Formula  Space group  System  Functional  Remark  Result  experiment
orthorhombic NdP5O14  -  -  r²SCAN shifted to the HSE06 gap  -  real part of the refractive index for E ∥ a at 589 nm 1.60; n (E ∥ b, λ = 589 nm) 1.61; real part of the refractive index for E ∥ c at 589 nm 1.63  NdP5O14 (P21/c): refractive index 1.62 (single crystal)
1:2 ordered perovskite Ba3MgTa2O9  -  -  r²SCAN shifted to the HSE06 gap  -  photon energy at which the direct absorption coefficient reaches 1 μm⁻¹ 5.22 eV; calculated absorption onset relative to the band gap 0.34 eV; photon energy at which the direct absorption coefficient reaches 10 μm⁻¹ 5.57 eV; linear absorption coefficient (direct transitions, 589 nm) 0.00 per μm; ideal solar cell efficiency for a 0.5 μm thick absorber with direct absorption only 0.0 %  -
CeNi2B2C  No. 139  -  r²SCAN  -  unscreened Drude plasma energy 4.23 eV; minimum unscreened plasma energy over polarizations 4.03 eV; solar absorptance of an opaque sample 45 %; T_vis of a 10 nm film 23 %; interband ε_2 averaged over 800–2500 nm 23  -
ScTaO4  I-4m2  -  GGA-PBEsol  -  volume per atom 13.1 Å3/atom  -
spinel Y2MgS4  Fd-3m  S vacancy  r²SCAN with HSE06 band edges  further charges may be stable  number of unpaired electrons in the +2 charge state 0.00; number of unpaired electrons in the +1 charge state 1; number of unpaired electrons in the 0 charge state 0.00  -
Ba4Bi3HgO12  R-3  -  r²SCAN+rVV10  -  ΔE_f -1.95 eV atom⁻¹  -
η-Ta2N3  Pnma  -  r²SCAN  -  dω/dP of the highest-frequency phonon 3.1 cm-1/GPa; Gruneisen parameter of the highest phonon mode 1.36; minimum mode Grüneisen parameter for frequencies at or above 50 cm-1 1.2; B 347 GPa  bulk modulus 319 GPa (powder, experimental bulk modulus from cited work)
Rb3TiF8  No. 63  -  r²SCAN  -  N_v at room temperature 7.7e+20 cm^-3; spacing between the uppermost valence band and the next one of like spin 0.03 eV; separation of the valence-band edges of the two spin channels 0.41 eV  -
RhPd9Pt2  No. 123  -  r²SCAN  -  bulk modulus 199 GPa  -
amorphous Co81P19  -  -  r²SCAN  a learned potential made the glass  mass density (ρ) 8.163 g/cc; average number of nearest neighbors per atom 11.95; bond length (mean) 2.481 angstrom; formation energy E_f -0.084 eV atom⁻¹  -
BaYPdTe3  No. 63  -  r²SCAN+rVV10  -  CIE L* 60; CIELAB a* 0.00; b* value -12; C*_ab 12  -
Sc6P2Se3S  No. 12  -  r²SCAN  -  CIE L* 53; CIELAB a* 4; b* value -6; C*_ab 7  -